{"formula": "ordered Sc₀.₅Al₀.₅N", "sg": "R3m", "case": "+3% biaxial strain in the (0001) plane, other dimensions held", "xc": "GGA-PBEsol", "frequency of the lowest Γ-point optical mode (negative values denote imaginary frequencies) [cm^-1]": 175.7}
{"formula": "NaCl-type SrS", "xc": "r²SCAN0", "static relative permittivity": 9.9, "experiment": "static permittivity = 9.4"}
{"formula": "iron cobalt germanide Fe₃Co₄Ge", "sg": "P4/mmm", "xc": "PBEsol+DMFT at 600 K with a fixed double counting", "percentage of magnetic-ion-derived states at the poorer edge of the DMFT gap Eg, reported as 0 if Eg is zero or set by a wide band [%]": 0.00, "average long-lived magnetic moment of the Fe atoms from DMFT [μB]": 2.51}
{"formula": "fluorite-type SrCl₂ (111) surface", "xc": "r²SCAN", "E_surf [J/m2]": 0.23}
{"formula": "K2GaB5O10·4H2O", "sg": "C2221", "xc": "r²SCAN", "ΔE_hull [meV per atom]": 20, "cohesive energy of the solid [eV/atom]": 5.05, "theoretical density [g/cm^3]": 2.20}
{"formula": "half-Heusler ZrCoBi", "xc": "r²SCAN", "highest linear electro-optical (Pockels) coefficient [pm/V]": 0.75, "maximum n³r [pm/V]": 60.1, "maximum n³r/ε with ε along the applied field [pm/V]": 2.13, "RI": 4.317}
{"formula": "h-BN", "sg": "P6₃/mmc", "xc": "r²SCAN+rVV10", "average linear thermal expansion coefficient at 300 K [×10⁻⁶ K⁻¹]": 9.3, "Grüneisen parameter γ at 300 K": 0.52, "thermal pressure coefficient γV at 300 K [MPa/K]": 0.94, "zero-point lattice expansion ΔV/V [% of volume]": 0.79, "V(300 K) [Å³ per atom]": 8.96, "density at 300 K [g/cm^3]": 2.30, "experiment": "linear thermal expansion coefficient = 3.2 10⁻⁶/K (hexagonal, ceramic, hot-pressed, density 2.0 g/cm3), volume = 9.04 Å³/atom (diffraction), density = 2.27 g/cm³ (hexagonal, ceramic, sintered)"}
{"formula": "barium hafnium zirconium oxide Ba₃HfZr₂O₉", "sg": "P3̄m1", "case": "+2.25% shear strain between [0001] and [11-20]", "xc": "r²SCAN", "strain energy Es [meV per atom]": 2.592, "shear stress τ [GPa]": 2.499}
{"formula": "NaGeTaO₅", "sg": "C2/c", "xc": "r²SCAN", "remark": "without LO-TO splitting", "highest phonon wavenumber at q = 0 (without LO–TO splitting) [cm^-1]": 958}
{"formula": "yttrium copper oxide YCu₂O₄", "sg": "C2/c", "xc": "r²SCAN", "shear modulus G [GPa]": 71.3, "Young's modulus E [GPa]": 188, "Poisson's coefficient ν": 0.32, "theoretical density [g/cm^3]": 6.12, "bulk modulus (K) [GPa]": 171, "elastic anisotropy index Aᵁ": 0.91}
{"formula": "NiAuIn2", "sg": "P-3m1", "xc": "PET-OMat-S (machine-learned potential)", "atomic volume [Å³ per atom]": 20.4}
{"formula": "W2RuAg", "sg": "Cmmm", "xc": "GGA-PBEsol", "frequency of the lowest Γ-point optical mode (negative values denote imaginary frequencies) [cm^-1]": 59.58, "λ": 0.485, "mean free path of electrons at 300 K [nm]": 6.785}
{"formula": "Zr3NbSn2C2", "sg": "P3m1", "xc": "r²SCAN", "unscreened intraband plasma energy [eV]": 4.43, "unscreened plasma energy (minimum over polarisation directions) [eV]": 3.01, "lowest plasmon energy [eV]": 17.41, "solar absorptivity of the opaque material [%]": 46, "visible transmittance T_vis at a film thickness of 10 nm [%]": 27, "width of the photon-energy range with hyperbolic dispersion [eV]": 0.00}
{"formula": "intermetallic TiNb", "sg": "P2₁/m", "xc": "r²SCAN", "total magnetic moment per atom [μB/atom]": 0.01}
{"formula": "CaMg2Au6", "sg": "Immm", "xc": "r²SCAN", "unscreened intraband plasma energy [eV]": 5.88, "unscreened plasma energy (minimum over polarisation directions) [eV]": 4.81, "lowest plasmon energy [eV]": 8.72, "−ε1/ε2 at 633 nm": 0.77, "solar absorptivity of the opaque material [%]": 29, "visible transmittance T_vis at a film thickness of 10 nm [%]": 31}
{"formula": "niobium oxide Nb₂O₅", "sg": "C2/m", "xc": "HSE06+BSE", "binding energy of the first direct exciton [eV]": 0.663, "energy of the lowest optically active exciton [eV]": 3.602, "n(589 nm) with excitonic effects": 2.208, "experiment": "Nb2O5 (B, C2/c): refractive index = 2.64 (at 632.8 nm)"}
{"formula": "intermetallic Zr₄Rh₃Pt", "sg": "Pm", "xc": "r²SCAN", "nearest-neighbour bond length d(Zr–Rh) [Å]": 2.62, "nearest-neighbour bond length d(Zr–Pt) [Å]": 2.72}
{"formula": "chalcopyrite BeGeP₂", "case": "at 300 K", "xc": "r²SCAN", "cutoff frequency for 50% of the phonon heat transport [cm^-1]": 76, "cutoff frequency for 90% of the phonon heat transport [cm^-1]": 136}
{"formula": "Rb₂PaBr₄Cl₂", "sg": "C2/m", "xc": "r²SCAN+rVV10", "formation energy per atom [eV/atom]": -2.05}
{"formula": "indium tin sulfide In₂Sn₃S₇", "sg": "P2₁/m", "case": "positive charge carriers (holes)", "xc": "r²SCAN+SOC", "remark": "The undoped crystal's own electrons and holes change the coefficient by 10 μV/K or more up to 10¹⁸ per cm³ at 600 K and up to 10¹⁹ at 900 K, and the second set's often at heavier doping and lower temperature too. Those values hang on the gap, and on giving electrons and holes the same relaxation time. r2SCAN usually makes a gap too narrow. HSE06 gives these bands a gap of 1.02 eV", "thermopower at 300 K for a doping level of 1e+18 cm⁻³ [μV K⁻¹]": 518, "thermopower at 300 K for a doping level of 1e+19 cm⁻³ [μV K⁻¹]": 321, "thermopower at 300 K for a doping level of 1e+20 cm⁻³ [μV K⁻¹]": 135}
{"formula": "intermetallic BaSr₂Ni", "sg": "Cmcm", "xc": "r²SCAN+rVV10", "volume-specific absorption cross-section σ_abs/V of a small sphere in H₂O (400–700 nm) [μm²/μm³]": 33, "volume-specific absorption cross-section σ_abs/V of a small sphere in H₂O (700–1350 nm) [μm²/μm³]": 6.8}
{"formula": "intermetallic SrScNi₁₀", "sg": "Pmmm", "xc": "r²SCAN", "total magnetic moment per atom [μB/atom]": 0.37}
{"formula": "intermetallic VPdAu₃", "sg": "Cm", "case": "double counting: fixed, bands: r2scan, kelvin: 600", "xc": "r²SCAN+DMFT at 600 K with a fixed double counting, paramagnetic", "band gap of the paramagnetic state from DMFT [eV]": 0.0, "maximum persistent local magnetic moment along one axis in the paramagnetic state (DMFT) [μB]": 2.10, "highest DMFT-calculated instantaneous local moment along the quantization axis [μB]": 2.67}
{"formula": "ordered Hf₀.₅Zr₁.₅Au", "sg": "P4mm", "xc": "r²SCAN", "bulk modulus B0 [GPa]": 130}